First-principles data

formula, space group, case, functional, remark, result, experimental value
Ta5GeB2, I4/mcm, -, r²SCAN, -, bulk modulus 249 GPa, -
Cs2GeF2Cl4, #139, "(001) biaxial strain, ε = +3%", PBEsol, -, mean electronic relative permittivity 2.546; long-wavelength refractive index (mean over directions) 1.596; birefringence (extraordinary less ordinary index) -0.064, -
In2SnI6, #146, -, LDA, doubtful: it includes the strain energy of another functional's geometry, formation energy -0.8 eV/atom, -
interface of InAs with GaSb (substrate: InP0.6875Sb0.3125(001)), -, -, HSE06 + SOC, -, electron barrier from the first layer into the second 0.898 eV; hole barrier from the first layer into the second -0.588 eV; calculated first layer's gap 0.300 eV; calculated second layer's gap 0.610 eV, "the interface of GaSb with InAs: conduction band offset = 0.88 eV (in size), valence band offset = 0.51 eV (GaSb's edge is the higher, (001) face)"
ScRhIrZn, #216, -, r²SCAN, -, states at the Fermi level per eV per atom of its element (Sc 3d) 0.37; states at the Fermi level per eV per atom of its element (Rh 4d) 0.42; states at the Fermi level per eV per atom of its element (Ir 5d) 0.41; states at the Fermi level per eV per atom of its element (Zn 3d) 0.012, -
I4/mcm CuAl2 (110)/Fm-3m HfO2 (111) interface, -, -, r2SCAN+rVV10 with HSE06 band edges, this method failed a lab check: a barrier's change between two metals on one substrate, electron barrier 0.81 eV; hole barrier 4.62 eV, -
elemental silicon, -, Se–Ga complex (SeSi–GaSi), HSE06, -, net spin moment (charge +1) 0 μB; net spin moment (charge 0) 1 μB, -
corundum (aluminum(III) oxide), -, Ti–C complex (TiAl–CAl), HSE06, C_Al–Ti_Al(0) has rearranged away from the named sites, metastable transition level above valence band (+1/0) 3.68 eV; metastable transition level below conduction band (+1/0) 4.43 eV, -
cubic manganese hexafluorozirconate, -, "(001) biaxial strain, ε = +0.5%", r²SCAN, -, net magnetic moment 0.6 μB/atom, -
chalcopyrite BeSnP2, -, -, "the study of doping limits (r2SCAN+rVV10, against HSE06's band edges)", -, n-type doping limit below the conduction-band bottom -0.01 eV; p-type doping limit above the valence-band top -0.10 eV; lower doping limit -0.10 eV, -
rocksalt strontium monoxide, #225, substitutional Cl on the O site (ClO), HSE06, further charges may be stable, transition level above valence band (+1/0) 4.77 eV; transition level below conduction band (+1/0) 0.02 eV, -
potassium osmate(VI), #12, -, r²SCAN, -, energy above hull 64 meV/atom; cohesive energy 4.54 eV/atom; density 4.35 g/cm³; formation energy with spin-orbit coupling -1.511 eV/atom, -
Mn4FeGa, #12, -, PBEsol+DMFT, -, largest lasting moment of a d shell in the paramagnet 1.518 μB; largest instantaneous moment of a d shell 2.487 μB; mass enhancement of the quasiparticles 2.863, -
TiNiGa, P-62m, "+1% biaxial strain in the (10-10) plane, other dimensions held", PBEsol, without LO-TO splitting, highest zone-center phonon frequency 264 cm-1, -
Sr6CaZr(BO3)6, R-3, Li on Sr's site, r2SCAN with HSE06 band edges, further charges may be stable, transition level above valence band (0/-1) 1.64 eV; transition level below conduction band (0/-1) 4.44 eV, -
Ru2IrNi2Al5, P4mm, -, HSE06, -, density of states within about 0.2 eV of the Fermi level 0.265 states/eV per atom, -
NaCuCrTe3, #11, -, r2SCAN+rVV10, -, "sizes of spin moments (with spin-orbit coupling, Cr) 3.08 μB; net spin moment (with spin-orbit coupling) 2.72 μB per formula unit", -
Th5Cu6, #65, -, r²SCAN, -, net magnetic moment 0.0 μB/atom, -
ZrMo2C, Cmmm, -, PBEsol, -, formation energy -0.2 eV/atom, -
TiVRuSn, #216, -, r2SCAN + SOC, -, "orbital moments (spins along a, Ti) 0.007 μB; orbital moments (spins along a, V) -0.007 μB; orbital moments (spins along a, Ru) -0.002 μB", -
tetragonal yttrium oxide fluoride, -, -, HSE06, -, formation energy -4.1 eV/atom, "YOF (R-3m): formation enthalpy = -1235 kJ/mol, or -4.266 eV/atom (powder, 298 K, oxide melt drop solution calorimetry)"
Ti2CoPd, #123, "(100)-oriented surface, terminated by half a layer of CoPd over 2 Ti", r²SCAN, -, moment within spheres of topmost atoms (Co) 1.33 μB, -
NbRh2Cu, P4/mmm, -, r²SCAN, -, reflectance (450 nm) 66 %; reflectance (550 nm) 65 %; reflectance (633 nm) 62 %; reflectance (650 nm) 62 %, -
Ir3ZnGa2, #123, -, r²SCAN, "metallic, and in good metals electrons carry most of the heat", electronic thermal conductivity by Wiedemann Franz at 300 K (PBEsol) 180 W/(m K); bulk over shear modulus 2.35; longitudinal sound speed 4.92 km/s; transverse sound speed 2.57 km/s; mean sound speed 2.87 km/s; Debye temperature 357 K; minimum lattice thermal conductivity 0.98 W/(m K), -